DFT (r2SCAN) run on CrNiSi2 [P21] finished: site magnetic moment (max.) = 0.47 μB, Fermi-level spin polarization magnitude = 0.00 %
DFT (r2SCAN) run on RuAl2O6 [P42/mnm, no. 136] finished: site magnetic moment (max.) = 1.14 μB, J_s = 0.27 T, Fermi-level spin polarization magnitude = 99 %, E(lowest non-FM order) − E(FM) = 23 meV per magnetic atom
DFT (r2SCAN) run on Al5Ni4Mn7 [P4mm, no. 99] finished: site magnetic moment (max.) = 3.60 μB, J_s = 0.06 T, Fermi-level spin polarization magnitude = 25 %
DFT (PBEsol) run on Mn11Nb2Hf6 [P-6m2, no. 187] (remark: the magnetic order is undecided) finished: site magnetic moment (max.) = 0.60 μB, J_s = 0.15 T, Fermi-level spin polarization magnitude = 36 %, E(lowest non-FM order) − E(FM) = 1 meV per magnetic atom
DFT (r2SCAN) run on Ca2Mg3CdNiS7 [R3m] finished: site magnetic moment (max.) = 1.47 μB, J_s = 0.00 T, E(lowest non-FM order) − E(FM) = -14 meV per magnetic atom
DFT (r2SCAN) run on Ca7B2 [P31m, no. 157] (remark: the magnetic order is undecided) finished: site magnetic moment (max.) = 0.04 μB, J_s = 0.01 T, Fermi-level spin polarization magnitude = 3 %
DFT (r2SCAN) run on B2 zirconium cobalt [Pm-3m, no. 221] finished: site magnetic moment (max.) = 1.50 μB, J_s = 0.35 T, Fermi-level spin polarization magnitude = 56 %, E(lowest non-FM order) − E(FM) = 16 meV per magnetic atom
DFT (r2SCAN) run on Mn2Ca2P3H [Cmcm, no. 63] finished: site magnetic moment (max.) = 3.85 μB, J_s = 0.00 T, E(lowest non-FM order) − E(FM) = -386 meV per magnetic atom
DFT (r2SCAN) run on Ag2LaBa2 [P21/m, no. 11] finished: site magnetic moment (max.) = 0.36 μB, J_s = 0.00 T, Fermi-level spin polarization magnitude = 0.00 %, E(lowest non-FM order) − E(FM) = -123 meV per magnetic atom
DFT (r2SCAN) run on Ni2ZrGdAs2 [P-3m1, no. 164] finished: site magnetic moment (max.) = 7.11 μB, J_s = 0.83 T, Fermi-level spin polarization magnitude = 1 %, E(lowest non-FM order) − E(FM) = 9 meV per magnetic atom
DFT (r2SCAN) run on Ta7Si2N10 [P63/mmc] (remark: the magnetic order is undecided) finished: site magnetic moment (max.) = 0.08 μB, J_s = 0.03 T, Fermi-level spin polarization magnitude = 59 %
hybrid DFT (HSE06) run on LuUO4 [I41/amd] finished: site magnetic moment (max.) = 0.90 μB, J_s = 0.16 T, E(lowest non-FM order) − E(FM) = 1 meV per magnetic atom
r²SCAN+U+rVV10 run on NbZrMnK5O5F6 [P-421m, no. 113] finished: site magnetic moment (max.) = 4.18 μB, J_s = 0.00 T, E(lowest non-FM order) − E(FM) = -25 meV per magnetic atom
DFT (r2SCAN) run on Al2Fe2Si3 [Cmcm, no. 63] (remark: the magnetic order is undecided) finished: site magnetic moment (max.) = 0.31 μB, J_s = 0.00 T, Fermi-level spin polarization magnitude = 0.00 %, E(lowest non-FM order) − E(FM) = -1 meV per magnetic atom
r²SCAN+U run on Sr4CrTiV2O12 [Cmmm] finished: site magnetic moment (max.) = 2.27 μB, J_s = 0.00 T, E(lowest non-FM order) − E(FM) = -39.6 meV per magnetic atom
DFT (r2SCAN) run on LiY4Mg3 [R-3m] (remark: the magnetic order is undecided) finished: site magnetic moment (max.) = 0.12 μB, J_s = 0.05 T, Fermi-level spin polarization magnitude = 1 %, E(lowest non-FM order) − E(FM) = 1 meV per magnetic atom
DFT (r2SCAN) run on Cm2Zr2O7 [Fd-3m, no. 227] finished: site magnetic moment (max.) = 6.37 μB, J_s = 0.00 T, E(lowest non-FM order) − E(FM) = -15 meV per magnetic atom
DFT (r2SCAN) run on InOsO4 [P21/c] finished: site magnetic moment (max.) = 1.20 μB, J_s = 0.00 T, E(lowest non-FM order) − E(FM) = -181.5 meV per magnetic atom
DFT (r2SCAN) run on AlFe5Si4 [P212121, no. 19] finished: site magnetic moment (max.) = 1.56 μB, J_s = 0.67 T, Fermi-level spin polarization magnitude = 69 %, E(lowest non-FM order) − E(FM) = 15 meV per magnetic atom
r²SCAN+U run on CuV2O6 (copper metavanadate) [P-1, no. 2] (remark: the magnetic order is undecided) finished: site magnetic moment (max.) = 0.65 μB, J_s = 0.00 T, E(lowest non-FM order) − E(FM) = 0.0 meV per magnetic atom [experiment: ordered moment 0.72 μB (triclinic, for Cu, 0 K, powder neutron diffraction with NMR extrapolation)]
hybrid DFT (HSE06) run on CoCd2O4 [Fddd, no. 70] finished: site magnetic moment (max.) = 3.09 μB, J_s = 0.00 T, E(lowest non-FM order) − E(FM) = -25 meV per magnetic atom
DFT (r2SCAN) run on Ga2Fe6B [P-62m, no. 189] finished: site magnetic moment (max.) = 2.70 μB, J_s = 1.68 T, Fermi-level spin polarization magnitude = 71 %, E(lowest non-FM order) − E(FM) = 42 meV per magnetic atom
r²SCAN+U run on TiSrBaF6 [P2/c, no. 13] finished: site magnetic moment (max.) = 1.38 μB, J_s = 0.00 T, E(lowest non-FM order) − E(FM) = -1 meV per magnetic atom
r²SCAN+rVV10 run on PaGeTe [I4/mmm, no. 139] (remark: the magnetic order is undecided) finished: site magnetic moment (max.) = 0.24 μB, J_s = 0.05 T, Fermi-level spin polarization magnitude = 37 %, E(lowest non-FM order) − E(FM) = -1 meV per magnetic atom